With DFT (r2SCAN), we obtain for Pd2PtZn9 (P-1) a volume of 14 Å^3/atom.

Calculations on Nd2(C2O4)(HPO3)2·4H2O (P-1) with DFT (r2SCAN) yield a volume of 11 Å^3/atom. As measured, Nd2(C2O4)(HPO3)2·4H2O (P-1) has a volume of 11.29 Å³/atom (296 K, diffraction).

With DFT-PBEsol, we obtain for Ti2FeCoSb2 (R3m) a volume of 17 Å^3/atom.

With r²SCAN+D3(BJ), we obtain for Ga4In2Te3S3 (Cm) a volume of 27 Å^3/atom.